DFT results

Q: What does r2SCAN+rVV10 with HSE06 band edges give for orthorhombic AgCuS(110) grown on tetragonal CuInS<sub>2</sub>(110)?
A: The VBM of AgCuS relative to CuInS<sub>2</sub> is 0.35 eV and the CBM of AgCuS relative to CuInS<sub>2</sub> is 0.29 eV.

Task: estimate the DFT (r2SCAN) result for Ac<sub>6</sub>TcO<sub>12</sub> [R-3].
Answer: 6d-projected electron count per Ac site in the occupied bands 1.0, occupied Ac 6d band center relative to the valence band maximum -3.01 eV, 5f-projected electron count per Ac site in the occupied bands 0.4, occupied Ac 5f band center relative to the valence band maximum -2.38 eV, 4d-projected electron count per Tc site in the occupied bands 4.3 and occupied Tc 4d band center relative to the valence band maximum -5.10 eV

Q: What does M05-2X give for a substitutional W impurity at the Sn site (WSn) in kesterite-type Cu<sub>2</sub>ZnSnSe<sub>4</sub> (1/5 substitution)?
A: The computed maximum gap around the Fermi energy is 3.533 eV, the computed energy gap between occupied and unoccupied states is 3.533 eV, the total spin moment m<sub>s</sub> of the cell is 2 μ_B and the max. atomic spin moment m<sub>s</sub> is 1.625 μ_B.
In experiments on undoped Cu2ZnSnSe4 (I-4), the band gap is 1.0 eV.

Q: What does hybrid DFT (HSE06) give for a substitutional Mg impurity at the Ge site (MgGe) in quartz-type GeO<sub>2</sub> (remark: the host may rearrange around Mg_Ge(+2); shallow levels aren't counted)?
A: The most positive stable net charge is 2 e.

Task: estimate the r2SCAN+rVV10 result for Sr<sub>2</sub>CaAs<sub>2</sub> [Ibam].
Answer: effective mass of holes in the b direction 0.40 m0, c-axis hole mass m<sub>h</sub>,c 0.57 m0 and hole eff. mass (a direction) 5.5 m0

Q: What does DFT-PBEsol give for W2Co3Ag3 [Amm2] (+1.5% shear strain between [100] and [001])?
A: The mean density of states in a window of roughly ±0.2 eV centred on E<sub>F</sub> is 1.021 states/eV per atom, the strain energy per atom is 0.529 meV/atom and the τ is 0.796 GPa.

Q: What does DFT (r2SCAN) give for ordered Na<sub>0.5</sub>Li<sub>0.5</sub>NbO<sub>2</sub> [P-3m1]?
A: The phonon contribution to the Helmholtz free energy (T = 50 K) is 70 meV/atom, the phonon contribution to the Helmholtz free energy (T = 100 K) is 69 meV/atom, the phonon contribution to the Helmholtz free energy (T = 200 K) is 64 meV/atom, the phonon contribution to the Helmholtz free energy (T = 298 K) is 52 meV/atom, the phonon contribution to the Helmholtz free energy (T = 600 K) is -22 meV/atom and the phonon contribution to the Helmholtz free energy (T = 1000 K) is -175 meV/atom.

Q: What does hybrid DFT (HSE06) give for tetragonal Sr<sub>2</sub>MgWO<sub>6</sub>?
A: The computed minimum direct band gap is 4.50 eV, the computed E<sub>gap</sub> with SO coupling is 4.47 eV and the computed direct band gap with SOC is 4.48 eV.
Experimentally, it has an optical gap of 3.6 eV (onset of absorption, approximate).

Q: What does DFT (r2SCAN) give for Mg substituting for Al, Ga or In at the In<sub>0.5</sub>Al<sub>0.5</sub>P/In<sub>0.5</sub>Ga<sub>0.5</sub>P(001) interface (1.55×10¹⁴/cm²)?
A: The energy for In-site substitution in the In<sub>0.5</sub>Ga<sub>0.5</sub>P interior with respect to the main interfacial site is 0.10 eV, the energy for Ga-site substitution in the In<sub>0.5</sub>Ga<sub>0.5</sub>P interior with respect to the main interfacial site is -0.04 eV, the energy on the Ga site in the eighth atomic layer of In<sub>0.5</sub>Ga<sub>0.5</sub>P relative to the main interface site is -0.03 eV, the site energy w.r.t. the main interface site (substituting for In, 4th In<sub>0.5</sub>Ga<sub>0.5</sub>P atomic layer) is 0.13 eV, the site energy w.r.t. the main interface site (substituting for Ga, 4th In<sub>0.5</sub>Ga<sub>0.5</sub>P atomic layer) is 0.00 eV and the dopant energy on the Ga lattice site in the second In<sub>0.5</sub>Ga<sub>0.5</sub>P atomic layer from the interface, relative to the primary interface site is 0.01 eV.

Q: What does r2SCAN+U give for Cu<sub>2</sub>TaNb<sub>3</sub>O<sub>11</sub> [P-1]?
A: The computed minimum direct band gap is 1.78 eV.

Q: What does DFT (r2SCAN) give for Cs<sub>2</sub>Na(CO<sub>3</sub>)<sub>2</sub> [R-3m]?
A: The unsigned quadrupole coupling constant (QCC) of Na is 2.25 MHz, the highest NQR transition frequency for Na is 1.12 MHz, the principal component of the electric field gradient at the carbon site is 2.93 ×10²¹ V/m², the electric field gradient asymmetry η at the carbon nucleus is 0.00, the principal component of the electric field gradient at the oxygen site is 9.77 ×10²¹ V/m² and the electric field gradient asymmetry η at the oxygen nucleus is 0.36.

Q: What does r2SCAN+rVV10 give for Cs<sub>2</sub>HgSnSe<sub>4</sub> [C2/c]?
A: The theoretical density is 5.27 g/cc, the energy relative to competing phases is -12 meV/atom and the energy of cohesion is 2.98 eV atom⁻¹.

Task: estimate the DFT (r2SCAN) result for Ag<sub>3</sub>O<sub>4</sub> [P2<sub>1</sub>/c].
Answer: shear modulus G 29.6 GPa, tensile modulus 79.2 GPa, Poisson's ratio (μ) 0.34, theoretical density 7.04 g/cc, K 71.8 GPa and universal anisotropy index A^U 1.6

Task: estimate the DFT (r2SCAN) result for Ba(BF<sub>4</sub>)(PF<sub>6</sub>) [P-62m].
Answer: B–F nearest-neighbor distance 1.39 Å, P–F nearest-neighbor distance 1.59 Å and Ba–F nearest-neighbor distance 2.59 Å

Q: What does r2SCAN+SOC give for free carriers (electrons) in Ge<sub>4</sub>As<sub>2</sub>Te<sub>7</sub> [R-3m] (remark: The undoped crystal's own electrons and holes change the coefficient by 10 μV/K or more up to 10¹⁹ per cm³ at 300 K, up to 10²⁰ at 600 K and up to 10²⁰ at 900 K, and the second set's often at heavier doping and lower temperature too. Those values, of which some even have their sign reversed, hang on the gap, and on giving electrons and holes the same relaxation time. r2SCAN can close a real gap)?
A: The thermopower at 900 K for a doping level of 1e+20 cm⁻³ is -102 uV/K.

Task: estimate the r2SCAN+rVV10 result for Cs<sub>3</sub>Rb<sub>2</sub>KI<sub>6</sub> [C2/m].
Answer: unsigned quadrupole coupling constant (QCC) of K 0.413 MHz and highest NQR transition frequency for K 0.207 MHz

Task: estimate the r2SCAN+rVV10 result for Cs2Ge2Te5 [C2/c] (temperature: 300).
Answer: c-axis κ<sub>lat</sub> at 300 K from first-principles Boltzmann transport (r²SCAN) 0.20 W/m-K

Task: estimate the DFT (r2SCAN) result for TiNb2 [I4/mmm].
Answer: optical reflectivity R at 450 nm 53 %, optical reflectivity R at 550 nm 53 %, optical reflectivity R at 633 nm 60 % and optical reflectivity R at 650 nm 61 %

Task: estimate the DFT (r2SCAN) result for WMnCo2 [Fm-3m].
Answer: saturation magnetization 1.54 T and degree of spin polarisation at the Fermi energy 34 %

Q: What does DFT (r2SCAN) give for MgRu<sub>4</sub>Sn<sub>3</sub> [I4/mmm]?
A: The interband imaginary permittivity ε″ at 3 eV is 9.8 and the interband imaginary permittivity ε″ at 5 eV is 7.5.

Task: estimate the r2SCAN+rVV10 result for Fm-3m Cu(100) on P-421m AgYTe2(001).
Answer: shortest interfacial contact distance 2.52 Å and potential step due to the interface dipole 0.541 eV

Task: estimate the DFT (r2SCAN) result for Hf<sub>2</sub>FePtSb<sub>2</sub> [I-42d].
Answer: C<sub>11</sub> 254 GPa, C<sub>12</sub> 106 GPa, C<sub>13</sub> 98.4 GPa, C<sub>33</sub> 261 GPa, C<sub>44</sub> 75.6 GPa and C<sub>66</sub> 72.7 GPa

Q: What does r2SCAN+rVV10 give for Pb(XeF<sub>2</sub>)<sub>3</sub>(PF<sub>6</sub>)<sub>2</sub> [C2/m]?
A: The 5p-projected electron count per Xe site in the occupied bands is 4.6, the occupied Xe 5p band center relative to the valence band maximum is -2.09 eV, the 2p-projected electron count per F site in the occupied bands is 5.5 and the occupied F 2p band center relative to the valence band maximum is -2.77 eV.

Q: What does DFT (r2SCAN) give for Cs<sub>2</sub>ScU<sub>3</sub>O<sub>12</sub> [R-3m]?
A: The volume per atom is 18.6 Å³ per atom.